Q: What does DFT (r2SCAN) give for omega-Zr?
A: The relative volume increase due to zero-point motion is 0.21 % of volume, the equilibrium volume at room temperature is 23.29 A^3/atom, the mass density at room temperature is 6.50 g/cm³, the bulk modulus K0 in the static approximation is 97 GPa, the bulk modulus at 0 K is 97 GPa and the bulk modulus at room temperature is 95 GPa.
When Zr (P6/mmm) is measured, the density is 6.59 g/cm³ (ω) and the bulk modulus is 104 GPa (ultrasonic interferometry at 6.9-10.9 GPa). When Zr (Im-3m) is measured, the volume is 23.72 Å³/atom (diffraction).

Q: What does DFT (r2SCAN) give for Cu3Au-type MnPt3?
A: The relative volume increase due to zero-point motion is 0.31 % of volume, the equilibrium volume at room temperature is 15.08 A^3/atom, the mass density at room temperature is 17.63 g/cm³, the bulk modulus K0 in the static approximation is 226 GPa, the bulk modulus at 0 K is 223 GPa and the bulk modulus at room temperature is 216 GPa.
When it is measured, the volume is 14.80 Å³/atom (diffraction).

Task: estimate the DFT (r2SCAN) result for Ga3Ta5 in I4/mcm, no. 140.
Answer: relative volume increase due to zero-point motion 0.25 % of volume, equilibrium volume at room temperature 16.71 A^3/atom, mass density at room temperature 13.84 g/cm³, bulk modulus K0 in the static approximation 194 GPa, bulk modulus at 0 K 193 GPa and bulk modulus at room temperature 190 GPa

Task: estimate the DFT (r2SCAN) result for Hf3NZn3 in Fd-3m, no. 227.
Answer: relative volume increase due to zero-point motion 0.44 % of volume, equilibrium volume at room temperature 15.37 A^3/atom, mass density at room temperature 11.51 g/cm³, bulk modulus K0 in the static approximation 148 GPa, bulk modulus at 0 K 146 GPa and bulk modulus at room temperature 142 GPa